Simulation summary

At the r2SCAN level, CaMg2Rh in Cmcm shows a density of states within about 0.4 eV of the Fermi energy of 0.449 states/eV per atom.

When TlBr (Pm-3m) is measured, the volume is 31.52 Å³/atom (diffraction). According to HSEsol, B2 thallium bromide has a volume per atom of 30 Å^3/atom.

According to HSE06 with spin–orbit coupling, ScHCl in R-3m has a σaa/τ at zero doping and T = 300 K of 49 ×10¹⁸ per Ω m s, a σaa/τ at zero doping and T = 600 K of 52 ×10¹⁸ per Ω m s and a σaa/τ at zero doping and T = 900 K of 57 ×10¹⁸ per Ω m s.

At the r²SCAN+rVV10 level, the (001) surface of In2BiP in I-42d shows a surface formation energy of 0.7 J m⁻².